{"compound": "orthorhombic Li2 Mg1 Rb2 Se4 Zn1", "space_group": "C222, No. 21", "method": "DFT (PBEsol)", "remark": "doubtful", "hole conductivity effective mass (directional harmonic mean) [m_e]": 1.064}
{"compound": "orthorhombic Mg5 Pd2 Sn2", "space_group": "Cmce, No. 64", "method": "r2SCAN meta-GGA", "ε2^inter(3 eV)": 9.6, "ε2^inter(5 eV)": 3.5}
{"compound": "Co3Ir", "space_group": "Amm2", "method": "r2SCAN meta-GGA", "shear modulus G [GPa]": 90, "elastic modulus (E) [GPa]": 241}
{"compound": "tetragonal Ag1 Al3 La2 Pt4", "space_group": "P-4m2, No. 115", "method": "r2SCAN meta-GGA", "n(La 5d) per atom summed over filled states": 2.1, "occupied La 5d band center relative to the Fermi level [eV]": -2.90, "n(La 4f) per atom summed over filled states": 0.2, "occupied La 4f band center relative to the Fermi level [eV]": -2.28, "n(Pt 5d) per atom summed over filled states": 9.0, "occupied Pt 5d band center relative to the Fermi level [eV]": -3.75}
{"compound": "tetragonal P1 Rh5 Sn1", "space_group": "P4/mmm, No. 123", "system": "119Sn Mössbauer spectroscopy", "method": "r2SCAN meta-GGA", "Sn Mössbauer shift δ (w.r.t. CaSnO₃ or SnO₂) [mm/s]": 1.24, "electric quadrupole splitting at the tin nucleus [mm/s]": 0.11, "principal EFG component Vzz at the Sn site [×10²¹ V/m²]": -1.32, "EFG asymmetry (Sn)": 0.00}
{"compound": "Mg3Ga9Al2", "space_group": "Immm", "method": "r2SCAN meta-GGA", "absorption cross section per unit volume of a small sphere in water from 400 to 700 nm [μm²/μm³]": 5.5, "absorption cross section per unit volume of a small sphere in water from 700 to 1350 nm [μm²/μm³]": 2.3}
{"compound": "Mg4ZnIn5", "space_group": "P4/mmm", "method": "r2SCAN meta-GGA", "ε2^inter(3 eV)": 6.1, "ε2^inter(5 eV)": 1.1}
{"compound": "trigonal Cd2 Cl8 Cs3 K1", "space_group": "P-3m1, No. 164", "method": "HSE06 hybrid DFT", "calculated energy band gap [eV]": 5.5}
{"compound": "orthorhombic Ir1 Mo2 Pt5", "space_group": "Amm2, No. 38", "system": "-2% (001) biaxial strain", "method": "DFT (PBEsol)", "cell volume per atom [Å³ per atom]": 15}
{"compound": "tetragonal LiGaSe₂ (lithium gallium selenide)", "space_group": "P-4m2, No. 115", "method": "AFQMC", "cohesion energy [eV/atom]": 3.498}
{"compound": "monoclinic arsenic triselenide", "space_group": "P2₁/c, No. 14", "system": "O_Se, Wyck. 4e, frac. coords 0.13 0.62 0.6, defect's lowest-energy growth limit", "method": "r²SCAN+rVV10 with HSE06 band edges", "energy of defect formation with the Fermi level at the gap centre [eV]": 0.37}
{"compound": "orthorhombic Ag1 Cd3 Ta6", "space_group": "Amm2, No. 38", "method": "HSEsol+SOC", "calculated energy band gap [eV]": 0.0}
{"compound": "monoclinic Co1 Se3 Y4", "space_group": "P2/c, No. 13", "method": "r2SCAN meta-GGA", "cell volume per atom [Å³ per atom]": 24}
{"compound": "monoclinic O3 Pu1 Rb2", "space_group": "C2/m, No. 12", "method": "r2SCAN meta-GGA", "electron effective mass mn* (density of states) [m_e]": 12, "effective density of states in the conduction band at room temperature [cm⁻³]": 1e+21, "energy of the next same-spin conduction band above the lowest conduction band [eV]": 0.13, "energy separation to the opposite-spin conduction band minimum [eV]": 1.12, "effective mass (holes) [m_e]": 10, "density-of-states mass md* for holes [m_e]": 8.4}
{"compound": "tetragonal C4 Co1 Cs1 O4", "space_group": "I-4, No. 82", "method": "r2SCAN meta-GGA", "second-order elastic constant C16 [GPa]": 0.1}
{"compound": "orthorhombic Ge1 Nb1 Rh1", "space_group": "Pnma, No. 62", "method": "HSE06+SOC", "intrinsic σ/τ at room temperature [×10¹⁸ per Ω m s]": 53, "intrinsic σ/τ at 600 K [×10¹⁸ per Ω m s]": 56, "intrinsic σ/τ at 900 K [×10¹⁸ per Ω m s]": 60}
{"compound": "monoclinic N5 Nb2 Sr1 Ti1", "space_group": "P2₁/m, No. 11", "method": "r2SCAN meta-GGA", "net spin moment [Bohr magnetons per atom]": 0.0}
{"compound": "tetragonal Cd1 Hg2 Mg1 S4", "space_group": "I-42m, No. 121", "method": "r²SCAN and r²SCAN+rVV10", "highest polar longitudinal optical phonon frequency [cm-1]": 365}
{"compound": "orthorhombic Al2 B2 Ru3", "space_group": "Cmmm, No. 65", "method": "DFT (PBEsol)", "formation energy per atom [eV/atom]": -0.5}
{"compound": "BiFeO3", "space_group": "C2/c", "method": "r²SCAN+U", "Bi phonon band center [cm-1]": 99, "Fe phonon band center [cm-1]": 242, "O phonon band center [cm-1]": 381}
{"compound": "a-SiOxNy (N/(N+O) = 0.64)", "method": "r²SCAN+rVV10", "remark": "a learned potential made the glass", "dens. [g/cm^3]": 2.90}
{"compound": "orthorhombic Cl2 Cu3 O8 Pb1 V2", "space_group": "Ibam, No. 72", "method": "r²SCAN+U", "energy above the convex hull [meV per atom]": 0.0, "mass per unit volume [g/cm^3]": 4.99, "formation energy with SOC [eV/atom]": -1.580, "expt.": "density = 4.81 g/cm³ (leningradite, single crystal, measured specific gravity)"}
{"compound": "tetragonal Mg1 Pd6 Y1", "space_group": "P4/mmm, No. 123", "method": "r2SCAN meta-GGA", "average Bader volume of Y [Å3]": 13.0, "average Bader volume of Mg [Å3]": 5.5, "average Bader volume of Pd [Å3]": 18.5}
{"compound": "BeSeO4", "space_group": "I-4", "method": "HSE06 hybrid DFT", "calculated direct band gap [eV]": 6.91}
{"compound": "Au₀.₅₀₈Co₀.₄₉₂", "space_group": "Fm-3m, No. 225", "system": "substitutionally disordered alloy", "method": "r2SCAN meta-GGA", "alloy formation energy relative to the end members [meV per atom]": 196.8, "regular-solution interaction parameter [eV per shared site]": 0.787, "spin magnetisation per atom [Bohr magnetons per atom]": 0.98, "mass per unit volume [g/cm^3]": 14.54, "relative excess volume V^E/V_Vegard [%]": 5.5}
{"compound": "tetragonal Hg1 S2 Zn1", "space_group": "P-4m2, No. 115", "system": "Al_Zn", "method": "HSE06 hybrid DFT", "(1+/0) donor level above the valence band [eV]": 1.54, "(1+/0) donor level below the conduction band [eV]": 0.00}
{"compound": "B19 MoRh", "system": "-1.2% uniaxial strain parallel to [010]", "method": "r2SCAN meta-GGA", "lowest zone-center optical phonon frequency (negative if imaginary) [cm-1]": 50.61}
{"compound": "hexagonal Ca1 P1 Pt1", "space_group": "P6₃/mmc, No. 194", "system": "(10-13)-oriented surface", "method": "r²SCAN+rVV10", "work function Φ [eV]": 3.5}
{"compound": "monoclinic Li2 O6 Te1 W1", "space_group": "P2₁/c, No. 14", "method": "optB88-vdW", "cell volume per atom [Å³ per atom]": 12, "expt.": "volume = 12.21 Å³/atom (293 K, diffraction)"}
{"compound": "trigonal Ag2 F4 Li3", "space_group": "P3m1, No. 156", "method": "r2SCAN meta-GGA", "formation energy per atom [eV/atom]": -2.3}
{"compound": "SrLaMgTaO6", "space_group": "Pc", "method": "r2SCAN meta-GGA", "net spin moment [Bohr magnetons per atom]": 0.0}
{"compound": "MgCu2-type ScNi₂(100)/trigonal CaSb₂O₆(10-12) junction", "method": "r²SCAN+rVV10", "shortest interatomic distance across the interface [Å]": 1.96, "interface dipole potential [eV]": -0.88}